Experimental results

## CdTe (F-43m, 8 atoms per cell, diffraction)
Measured results
unit cell volume: 272.1 Å³, or 34.01 Å³ per atom

## Ni3GeTe2 (hexagonal, P63/mmc, 12 atoms per cell)
Measured results
unit cell volume: 212.2 Å³, or 17.68 Å³ per atom

## ScN (Fm-3m, 8 atoms per cell, diffraction)
Measured results
unit cell volume: 91.69 Å³, or 11.46 Å³ per atom

## CeZn (B2, Pm-3m, 2 atoms per cell)
Measured results
unit cell volume: 51.06 Å³, or 25.53 Å³ per atom